According to DFT (r2SCAN), monoclinic SrPtSe<sub>2</sub> (space group P2<sub>1</sub>/m, no. 11) has a computed band gap of 0.64 eV.
According to hybrid DFT (HSE06), AgAsBr4 (space group C2/c) has a computed band gap of 2.73 eV.
According to DFT (r2SCAN), HfZrPd (space group I4mm) has a computed band gap of 0.00 eV.
At the evGW0@r²SCAN level, cubic Ba<sub>4</sub>O<sub>3</sub> (space group P-43m, no. 215) shows a computed band gap of 0.45 eV.
At the DFT (r2SCAN) level, tetragonal BaAl<sub>4</sub>Sb<sub>2</sub>O<sub>12</sub> (space group I4/m, no. 87) shows a computed band gap of 4.38 eV.
At the hybrid DFT (HSE06) level, triclinic C<sub>24</sub>H<sub>16</sub>Cd<sub>2</sub>N<sub>14</sub>O<sub>6</sub> (space group P-1, no. 2) shows a computed band gap of 2.95 eV.
According to rVV10, monoclinic InAl<sub>3</sub>P<sub>2</sub>Sb<sub>2</sub> (space group Cm, no. 8) (strained +2.25% in shear between [010] and [001]) has a computed band gap of 0.63 eV.
At the hybrid DFT (HSE06) level, Rb2ScSe3 (space group Cmcm) shows a computed band gap of 0.00 eV.
In experiments on PtTe2 (1T monolayer, P-3m1), the band gap is 0.51 eV (monolayer, film, scanning tunneling spectroscopy). According to hybrid DFT (HSE06), PtTe2 (space group Pa-3) has a computed band gap of 0.00 eV.
According to DFT (r2SCAN), monoclinic Pb<sub>2</sub>SnSeS<sub>2</sub> (space group C2/c, no. 15) has a computed band gap of 0.24 eV.
According to hybrid DFT (HSE06), triclinic Nb<sub>3</sub>S<sub>5</sub> (space group P1, no. 1) has a computed band gap of 0.00 eV.
According to hybrid DFT (HSE06), tetragonal Zr<sub>8</sub>Sn<sub>3</sub>Ge (space group I4mm, no. 107) has a computed band gap of 0.00 eV.
As measured, HfO2 (phase not stated) has a band gap of 5.65 eV (indirect). According to hybrid DFT (HSE06), t-hafnium oxide has a computed band gap of 6.33 eV.
According to hybrid DFT (HSE06), trigonal Co<sub>2</sub>Al<sub>2</sub>Pb (space group P-3m1, no. 164) has a computed band gap of 0.00 eV.
According to LAK, trigonal InSbSSe<sub>2</sub> (space group P3m1, no. 156) (strained +4.5% in shear between [11-20] and [1-100]) has a computed band gap of 0.95 eV.
At the hybrid DFT (HSE06) level, tetragonal Ir<sub>3</sub>Co (space group I4/mmm, no. 139) (uniaxial strain ∥ [001]: +2%, transverse dimensions constant) shows a computed band gap of 0.00 eV.